Calculated properties

| crystal | space group | case | theory | average volume per atom [Å3/atom] | measured |
|---|---|---|---|---|---|
| GaAl3As4 | R3m | - | PBEsol | 22.9 | - |
| rock-salt ZnS | Fm3̄m | - | PBEsol | 15.8 | ZnS (16-layer polytype, P63mc): volume = 19.78 Å³/atom (diffraction) |
| rhombohedral Sb | - | +2% (101̄0) biaxial strain | PET-OMAD-S (machine-learned potential) | 30.5 | unstrained Sb (R-3m): volume = 29.96 Å³/atom (4 K, diffraction) |
| CuNiF4 | P21/c | - | r²SCAN | 10.2 | - |
| NbCsBr₃ | P6₃/mmc | - | PBE | 33.7 | - |
| Fe₂O₅C | Cmm2 | - | PBE | 18.9 | - |
| Be₃Ru | P6₃/mmc | - | PBE | 9.3 | - |
| Al₃Na₄Si₃O₁₃ | C2 | - | r²SCAN | 14.4 | - |